Computed values

Calculations on Mg5Ni3O8 in R-3m, #166 with r²SCAN+U yield an isochoric specific heat at 298 K of 0.712 J/(g K).
Calculations on LuPo in Fm-3m, #225 with r²SCAN+rVV10 yield a states at the Fermi level of 0.67 per eV per atom.
With r2SCAN, we obtain for Pd8SnTe2 in Cm a mean Bader basin volume (Pd) of 16.9 Å³, a mean Bader basin volume (Sn) of 16.5 Å³ and a mean Bader basin volume (Te) of 19.1 Å³.
Calculations on Ta4FeGe3 in I4/mcm, #140 with r²SCAN + SOC yield an orbital moments (spins along c, Fe) of 0.174 μB, an orbital moments (spins along a, Ta) of -0.008 μB and an orbital moments (spins along a, Fe) of 0.129 μB.
Calculations on Ag3(NO3)2(N3) in Cmc21 with r2SCAN yield an electron mass (along c) of 1.1 m_e, an electron mass (along b) of 2.7 m_e and an electron mass (along a) of 16 m_e.
Calculations on Sc3RuPt2Ga3 in P-62m, #189 with PBEsol + SOC yield a phonon-limited resistivity at 300 K of 73.0 μΩ cm.
With r2SCAN, we obtain for ScZn2Ga3 in Cmmm, #65 a colour CIELAB (L*) of 86, a colour CIELAB (a*) of 0.00, a colour CIELAB (b*) of 0.00 and a colour CIELAB (C*) of 0.00.
With r2SCAN, we obtain for WO2(TeO3) in Cc, #9 an energy above hull of 47 meV/atom, a cohesive energy of 5.22 eV/atom, a density of 6.58 g/cm³ and a formation energy with spin-orbit coupling of -1.710 eV/atom.
Calculations on BaNb2As2 in I4/mmm, #139 with r2SCAN yield a states at the Fermi level of 0.44 per eV per atom.
Calculations on Ba2VO4 in P21/c, #14 with r²SCAN+U yield an energy above hull of 0.0 meV/atom and a density of 5.33 g/cm³.
With r2SCAN, we obtain for HoPtIn in P-62m a volume of 21.3 Å³/atom.
Calculations on Rb3BiSb2O6 in P-3m1, #164 with r²SCAN shifted to the HSE06 gap + SOC yield a calculated onset above band gap of 0.06 eV, an onset of direct absorption at 10 per μm of 3.13 eV, a direct absorption at 589 nm of 2.5 per μm and an efficiency of an ideal solar cell 0.5 μm thick by direct absorption of 23.9 %.
With r2SCAN, we obtain for Zr3NiO in Cmcm, #63 a lattice constant a of 3.335 Å, a lattice constant b of 10.95 Å, a lattice constant c of 8.789 Å, a density of 7.212 g/cm³, a mean distance to the nearest neighbour of 2.366 Å and a mean distance from Ni to its 6 nearest neighbours of 2.653 Å.
As measured, PbHfO3 (perovskite, Pbam) has a band gap of 3.4 eV (optical measurement). With r2SCAN, we obtain for cubic PbHfO3 in Pm-3m, #221 a calculated least direct gap of 2.91 eV.
Experimentally, C2H2F5N3S (P21/c) has a volume of 11.42 Å³/atom (90 K, diffraction). With r²SCAN+rVV10, we obtain for C2H2F5N3S in P21/c, #14 a volume of 10.9 Å³/atom.
With r2SCAN, we obtain for Pd3Pt2Zn3 in Immm, #71 a states at the Fermi level per eV per atom of its element (Pd 4d) of 0.25, a states at the Fermi level per eV per atom of its element (Pt 5d) of 0.38 and a states at the Fermi level per eV per atom of its element (Zn 3d) of 0.009.
Calculations on K2ScInI4Br2 in P-1 with PBEsol yield a lowest optical phonon at the zone centre (negative if imaginary) of 28.55 cm⁻¹, a mean electronic relative permittivity of 4.593 and a long-wavelength refractive index (mean over directions) of 2.143.
Calculations on La3Zn2Al7 in R-3m with r2SCAN yield a shear modulus of 57.1 GPa, a Young's modulus of 137 GPa, a Poisson ratio of 0.20, a density of 4.94 g/cm³, a hydrostatic bulk modulus of 76.4 GPa and a universal anisotropy index of 0.09.
With r2SCAN, we obtain for Sn2(PO4)Cl in Ama2 a quadrupole coupling size (Cl) of 4.91 MHz and a highest NQR line (Cl) of 2.72 MHz.
With r2SCAN, we obtain for Zr4ZnSnC2 in P-6m2 an energy of formation of -0.74 eV/atom.
With r²SCAN+rVV10 with HSE06 band edges, we obtain for the H interstitial (H_i) in BaB2Se4 in Cccm, #66 a zero phonon line (electron capture at charge 0) of 1.37 eV and a relaxation energy (electron capture at charge 0) of 0.70 eV.
Calculations on RaAuOF in P4/nmm, #129 with WC yield a calculated band gap of 0.00 eV.
Calculations on La2AlP3 in C2/c, #15 with HSE06 yield a calculated band gap of 1.07 eV.
Calculations on crystalline AuIr on top of amorphous Al2O3 with r²SCAN with HSE06 band edges (remark: a learned potential made the glass; doubtful) yield a hole barrier of 3.166 eV.